[MS1] NdGa2Sb in P4/mmm (remark: doubtful: the cells may be in different spin or electronic states, so their differences needn't come from the stated change): density of electronic states g(E) within roughly 0.4 eV on either side of the Fermi level = 0.850 states/eV per atom, spin polarisation near the Fermi level = 49.53 %, largest single-site spin moment (m_max) = 2.894 Bohr magnetons
[AM05] LiZnBO3 in P-1, neutral Li-on-Zn antisite (3-fold site), 48-atom cell, from the pure elements (remark: doubtful: it includes the strain energy of another functional's geometry): formation energy = 0.43 eV
[r2SCAN] Ag2NO3Cl in Pnma: electron band mass = 1.40 m0
[r2SCAN] Ti2Ca2BaO7 in I4/mmm: electron band mass = 0.69 m0
[r2SCAN+U] CrMgGd2O6 in P-1: magnetic moment = 0.00 μ_B/atom
[r2SCAN+rVV10 with HSE06 band edges] gallium(III) telluride (Ga2Te3) in Cc, Sb at the Te position (SbTe), site 4a at 0.17 0.08 0.39, in the growth that favours it most: energy of defect formation with the Fermi level at the gap centre = 0.50 eV
[r2SCAN] Be2Na6O5 in P42/mnm: formation energy relative to the convex hull = 0.0 meV/atom, cohesive energy Ec = 4.10 eV per atom, ρ_calc = 2.43 g cm⁻³; vs experiment: Be2Na6O5 (tetragonal): density 2.38 g/cm³
[r2SCAN+SOC] RhPt in I41/amd, (110) surface, 8.2 Å film: computed bandgap = 0.00 eV
[HSEsol] Sr7PtGa16Te16Se16 in P2: magnetic moment = 0.00 μ_B/atom
[r2SCAN] IrRh2CaC in P4/mmm: Ir–C nearest-neighbor distance = 2.03 Å, Rh–C nearest-neighbor distance = 2.09 Å, Ca–Rh nearest-neighbor distance = 2.92 Å
[r2SCAN+rVV10] Pt2Te4Cl in R-3m: ΔHf = -0.51 eV per atom
[r2SCAN+rVV10] PdCaBa in Pmma: bulk resistivity times mean free path along the axis where the product is largest = 66.4 ×10⁻¹⁶ Ω m²
[r2SCAN] InK2RbCl4 in P2/m: lowest zone-center optical phonon frequency (negative if imaginary) = 23.63 cm-1
[r2SCAN] Cu3Pt4Si in I4/mmm: ε2^inter(0.5 eV) = 25, ε2^inter(0.75 eV) = 21, ε2^inter(1 eV) = 22, ε2^inter(1.25 eV) = 22, ε2^inter(1.5 eV) = 20, ε2^inter(2 eV) = 21
[r2SCAN] Al2InMg in P4mm: CIELAB lightness L* = 96, color coordinate a* = 0.00, CIELAB b* = -1, CIELAB chroma C* = 1
[r2SCAN+SOC] Mo2CuSbO8 in C2/c, conduction-band electrons (remark: The undoped crystal's own electrons and holes change the coefficient by 10 μV/K or more up to 10¹⁸ per cm³ at 600 K and up to 10²⁰ at 900 K, and the second set's often at heavier doping and lower temperature too. Those values hang on the gap, and on giving electrons and holes the same relaxation time. r2SCAN usually makes a gap too narrow. HSE06 gives these bands a gap of 1.51 eV): Seebeck coefficient S at T = 300 K and doping concentration 1e+18 cm⁻³ = -658 μV/K, Seebeck coefficient S at T = 300 K and doping concentration 1e+19 cm⁻³ = -460 μV/K, Seebeck coefficient S at T = 300 K and doping concentration 1e+20 cm⁻³ = -264 μV/K, Seebeck coefficient S at T = 300 K and doping concentration 1e+21 cm⁻³ = -98 μV/K
[r2SCAN with HSE06 band edges] Ca4AsPO in I4mm, C at the P position (CP): PL FWHM (300 K, electron capture, initial charge 0) = 0.37 eV
[r2SCAN] TlNa2SbSe4 in I-42m: ρ_calc = 4.635 g cm⁻³, average nearest-neighbor distance = 2.715 Å, unit-cell edge length a = 7.627 Å, c = 8.473 Å, average nearest-neighbor distance at the 4-coordinate Sb site = 2.489 Å
[r2SCAN] bcc iron in Im-3m: μ_Fe = 2.81 Bohr magnetons; vs experiment: ordered moment 2.2 μB (for Fe, by neutron scattering)
[HSE06+SOC] YPS in Pnma, mobile holes (h⁺): Seebeck coefficient S at T = 300 K and doping concentration 1e+18 cm⁻³ = 575 μV/K, Seebeck coefficient S at T = 300 K and doping concentration 1e+19 cm⁻³ = 378 μV/K, Seebeck coefficient S at T = 300 K and doping concentration 1e+20 cm⁻³ = 187 μV/K, Seebeck coefficient S at T = 300 K and doping concentration 1e+21 cm⁻³ = 65 μV/K
[r2SCAN] RuAlLi4O6 in C2: ΔHf = -2.20 eV per atom
[HISS] Al4GaCu7 in P-1: computed bandgap = 0.00 eV
[r2SCAN] Rh3NbHf4 in Pmmm: spectral width of the hyperbolic regime = 0.00 eV, average interband dielectric loss factor ε″ over the 800–2500 nm band = 46
[r2SCAN+rVV10] R-3m SrSn2As2(0001) on F-43m AlSb(111)B (remark: this method failed a lab check: work of separation): work of separation = 0.850 J m⁻²